Calculated properties

## ordered Ga₀.₅Al₀.₅N (Pmmn), under an applied pressure of 8 GPa
DFT (PBEsol) results
lowest Γ-point phonon frequency excluding acoustic modes (imaginary reported as negative): 163.5 1/cm
Tr(κ_L)/3 at room temperature: 24.38 W m-1 K-1
lattice thermal conductivity (κ_xx + κ_yy + κ_zz)/3 at room temperature with one isotope per element: 24.56 W m-1 K-1

## NiGaBO4 (Cmcm)
r²SCAN+U results
average Bader volume of Ni: 8.5 Å³
average Bader volume of Ga: 8.2 Å³
average Bader volume of B: 1.2 Å³
average Bader volume of O: 11.1 Å³

## ZnSiAsP (Cc), Si vacancy
r²SCAN with HSE06 band edges results
remark: further charges may be stable
E_ZPL (electron capture, initial charge +1): 1.36 eV
lattice reorganization energy λ (e⁻ capture, initial q = +1): 0.66 eV
emission peak energy for radiative electron capture in charge state +1: 0.69 eV
PL band width W(300 K) for electron capture by the +1 state: 0.45 eV

## Bi₅V₂O₁₂ (C2)
r²SCAN+U results
cell volume per atom: 14.2 Å³/atom

## AgAu₆ (P4/mmm)
r2SCAN meta-GGA results
volume-normalized absorption cross section of a small nanosphere in water (400–700 nm): 28 μm²/μm³
volume-normalized absorption cross section of a small nanosphere in water (700–1350 nm): 2.5 μm²/μm³

## Ti6CrFe5 (Immm)
r2SCAN meta-GGA results
cell volume per atom: 13.6 Å³/atom

## LiBiPd₂O₄ (P4/nmm)
r²SCAN + spin-orbit coupling results
remark: The undoped crystal's own electrons and holes change the coefficient by 10 μV/K or more up to 10¹⁸ per cm³ at 600 K and up to 10¹⁹ at 900 K, and the second set's often at heavier doping and lower temperature too. Those values, of which some even have their sign reversed, hang on the gap, and on giving electrons and holes the same relaxation time. r2SCAN usually makes a gap too narrow. HSE06 gives these bands a gap of 1.66 eV
thermoelectric power of the undoped crystal at room temperature: -328 uV/K
thermoelectric power of the undoped crystal at 600 K: -199 uV/K
thermoelectric power of the undoped crystal at 900 K: -165 uV/K

## cubic rubidium nickel fluoride (110) surface (Pm-3m), terminated by a half-occupied layer of F, with RbNiF beneath
r²SCAN+U results
calculated surface band gap: 4.24 eV

## L21 TiCo₂Al, +2% [110] uniaxial strain
DFT-LDA results
DOS within ~0.2 eV of E_F: 0.755 states/eV per atom
⟨v_F⟩: 2.481 10⁵ m/s
DOS spin polarization near E_F: 22.76 %
maximum site-projected spin moment: 0.398 μB
measured: unstrained TiCo2Al (Fm-3m): ordered moment = 0.35 μB (for Co)

## Ga₂Al₅P₄Sb₃ (R3m)
r2SCAN meta-GGA results
remark: without LO-TO splitting
ω_max(Γ): 449 1/cm

## Fe2Pd8In (C2/m)
r²SCAN + spin-orbit coupling results
magnetocrystalline anisotropy constant: 0.69 MJ/m³
magnetic anisotropy energy (MAE): 0.35 meV per magnetic atom
magnetocrystalline anisotropy field μ₀H_A: 2.9 T
dimensionless magnetic hardness (κ): 1.59
upper bound on (BH)_max: 68 kJ/m³
net spin magnetization: 0.59 T

## Hf₄PtSi₅ (P4/m)
r2SCAN meta-GGA results
heat of formation: -0.65 eV/atom